Simulation summary

## TbBS3 (Pna2_1, no. 33)
r²SCAN results
Vzz(B): 2.60 ×10²¹ V/m²
boron electric field gradient (EFG) asymmetry parameter: 0.10
magnitude of the B quadrupole coupling constant: 2.55 MHz
highest-frequency B NQR line: 1.28 MHz

## ScPtSn (F-43m)
PET-OMAD-S (machine-learned potential) results
volume: 21 Å^3/atom
measured: ScPtSn (P-62c): volume 19.13 Å³/atom (diffraction)

## C24H22Cu2I2N4 (P-1, no. 2)
r2SCAN+rVV10 results
energy above the convex hull: 158 meV per atom
E_coh per atom: 4.99 eV/atom
mass density: 2.23 g/cm^3
formation enthalpy with spin-orbit coupling: -0.053 eV/atom

## HgPtAsO6 (P-31c, no. 163)
HSE results
calculated energy gap for one spin direction: 2.98 eV

## LaCu8Zn4 (I4/mmm, no. 139)
r²SCAN results
Vzz(La): 5.26 ×10²¹ V/m²
lanthanum electric field gradient (EFG) asymmetry parameter: 0.00
magnitude of the La quadrupole coupling constant: 26.2 MHz
highest-frequency La NQR line: 5.61 MHz
Vzz(Zn): -1.47 ×10²¹ V/m²
zinc electric field gradient (EFG) asymmetry parameter: 0.40

## (Fe0.75In0.25)2O3 (R-3c, no. 167), random solid solution
HSE results
calculated VBM–CBM gap: 3.4 eV

## La2TeS2 (P-3m1, no. 164), calculated at 600 K
r2SCAN+rVV10 results
ω at 50% κph accumulation (100 nm grains): 57 cm-1
ω at 90% κph accumulation (100 nm grains): 103 cm-1

## NaBi2FeO6 (R3)
HSE results
magnitude of the largest Fe magnetic moment within atomic spheres: 4.01 μ_B
magnitude of the largest O magnetic moment within atomic spheres: 0.11 μ_B

## Ca2Ni6P3 (P-62m, no. 189)
r²SCAN results
Ni 3d electron count per atom (filled states): 8.9
centre of gravity of the occupied Ni 3d states with respect to the Fermi energy: -1.97 eV
P 3p electron count per atom (filled states): 4.1
centre of gravity of the occupied P 3p states with respect to the Fermi energy: -4.46 eV

## CaGeC (P4/nmm, no. 129)
GGA-PBEsol results
lowest zone-center optical phonon frequency (negative if imaginary): 78.73 cm-1
ab-plane electron-phonon resistivity at 300 K: 33.88 μΩ-cm
c-axis resistivity due to electron-phonon scattering at 300 K: 28.13 μΩ-cm
e-ph coupling constant: 0.238
conduction-electron mean free path at 300 K: 8.981 nm

## FeAl2TeO8 (Cmmm, no. 65), calculated at 600 K
r2SCAN+U results
a-axis lattice thermal conductivity: 17 W/(m K)
κL,b: 10 W/(m K)
c-axis lattice thermal conductivity: 22 W/(m K)

## Sr8Ga2Al (C2/m, no. 12)
r²SCAN results
Vzz(Ga): -3.95 ×10²¹ V/m²
gallium electric field gradient (EFG) asymmetry parameter: 0.72
magnitude of the Ga quadrupole coupling constant: 16.3 MHz
highest-frequency Ga NQR line: 8.85 MHz

## AlTaO4 (Pbcn), Ta on Al's site
r2SCAN with HSE06 band edges results
remark: further charges may be stable
no. of unpaired e⁻ (charge +2): 0.00
no. of unpaired e⁻ (charge +1): 1
no. of unpaired e⁻ (charge 0): 0.00
no. of unpaired e⁻ (charge -2): 0.00

## Na2FeN2 (Ibam)
r²SCAN results
intraband plasma frequency: 0.44 eV
square root of the mean-square Fermi velocity: 1.16 ×10⁵ m/s
ρλ: 349 ×10⁻¹⁶ Ω m²
minimum unscreened plasma frequency: 0.19 eV
Drude plasma energy (maximum over directions): 0.67 eV
product of bulk resistivity and mean free path (ρ0λ) along the optimal axis: 158 ×10⁻¹⁶ Ω m²

## LiCrVO4 (Imma, no. 74)
r2SCAN+U results
energy offset ΔE to the next same-spin valence band: 0.01 eV

## BaSr2Sn6 (P6/mmm, no. 191)
r²SCAN results
intraband plasma frequency: 4.21 eV
square root of the mean-square Fermi velocity: 7.45 ×10⁵ m/s
ρλ: 22.3 ×10⁻¹⁶ Ω m²
minimum unscreened plasma frequency: 3.11 eV
Drude plasma energy (maximum over directions): 4.66 eV
product of bulk resistivity and mean free path (ρ0λ) along the optimal axis: 19.4 ×10⁻¹⁶ Ω m²